Simulation summary

formula; symmetry; system; experiment; theory; remark; work function [eV]
AsAuTe (001); C2/m; film thickness 19.7 Å; -; HSE12; doubtful: this k-mesh is coarse for a metal; 4.7
Ce3Bi2S; P-3m1; (10-13) surface; -; r²SCAN; -; 3.1
Ba-Ag-In compound Ba2Ag3In6; P-62m; (10-10) surface plane, film thickness 7.4 Å; -; HISS; -; 3.0
Pd-Zn compound Pd3Zn2; Cmmm; (100) surface plane; -; r²SCAN; -; 4.4
lanthanum nickel boride LaNi4B; P6/mmm; (10-11) surface plane, terminated by a half-occupied layer of La over Ni; -; r²SCAN; -; 3.4
Zr3Pd4; R-3; (11-20) surface, ending in 2 Pd over Zr; -; r²SCAN; -; 4.2
lithium titanium oxide LiTi3O4; C2/m; (31-1) surface plane; -; r²SCAN; -; 2.0
Zr-Pt-Zn-In compound ZrPtZnIn; F-43m; (110) surface plane, film thickness 9.3 Å; -; r2SCAN+SOC; doubtful; 4.5
Ba-Pt-Al compound Ba2PtAl; R3m; (11-20) surface plane, film thickness 8.9 Å; -; HSEsol; -; 2.6
Rh-Sn compound RhSn2; -; (101) thin film, ≈11 Å thick, Sn → Ga substitution at the outermost Sn sites; -; r²SCAN; -; 4.6
CsCl-type YZn (111); -; terminated by Zn over Y; -; r²SCAN; -; 3.7
PtTe5; P-3m1; (01-13) surface; -; r²SCAN; -; 4.8
In8AsO8; Fm-3m; (211) surface; -; PBEsol; -; 4.7
magnesium tin antimonide MgSn2Sb2; Cmc21; (100) surface plane, film thickness 7.1 Å; -; r²SCAN; -; 4.3
gadolinium ruthenium phosphide GdRu2P2; I4/mmm; (001) surface plane, terminated by Gd over P; -; r²SCAN; -; 2.8
cesium aluminum oxide Cs8AlO4; Ibam; (011) surface plane; -; r²SCAN; -; 1.6
tetragonal Pt2Si (101); -; terminated by Pt over Si; Pt2Si (I4/mmm): work function 5.17 eV (photoemission in ultrahigh vacuum); r²SCAN; -; 5.0
In-Sn compound InSn3; P63/mmc; (0001) surface plane, film thickness 10.9 Å; -; r²SCAN; -; 4.1
Zr-Pt-Al compound ZrPt5Al; P4/mmm; (113) surface plane; -; r²SCAN; -; 5.0
Fe2Pd5; C2/c; (001) surface, 7.0 Å film; -; PBEsol; -; 4.8
Ba-Ir-Ga compound BaIrGa6; P4/mmm; (001) surface plane; -; r²SCAN; -; 2.2
CaPd5; P6/mmm; (10-13) surface; -; r²SCAN; -; 4.4
Ta-Mn compound Ta5Mn; P4/mmm; (001) surface plane, terminated by Ta over Ta and Ta; -; r²SCAN; -; 4.2
titanium oxide Ti3O; P312; (10-10) surface plane, terminated by Ti6O3 over Ti6O2; -; r²SCAN; -; 3.1
Zr2TaSe6; R-3; sheet, 1 layer; -; vdW-DF2; -; 5.3
strontium zinc bismuth nitride Sr2ZnBiN; P21/m; (10-1) surface plane, terminated by Bi over Sr; -; r2SCAN+rVV10; -; 3.2
Zr-Bi compound Zr2Bi; I4/mmm; (001) surface plane; -; r2SCAN+rVV10; -; 3.3
Fe-Mn-Ga compound Fe2MnGa; I4/mmm; (101) surface plane, terminated by Fe over Ga; -; r²SCAN; -; 3.8
Co-Cu-In-Bi compound CoCuInBi; Pmc21; (010) surface plane, film thickness 11.0 Å; -; r²SCAN; -; 4.3
Sr-Mg-Rh compound SrMg2Rh; R3m; (11-20) surface plane, film thickness 11.5 Å; -; HSE06; -; 3.1
SnGeTe3; P-31m; (0001) surface; -; r2SCAN+rVV10; -; 4.9
As7GeSi8 (101); P2/m; -; -; r²SCAN; -; 5.1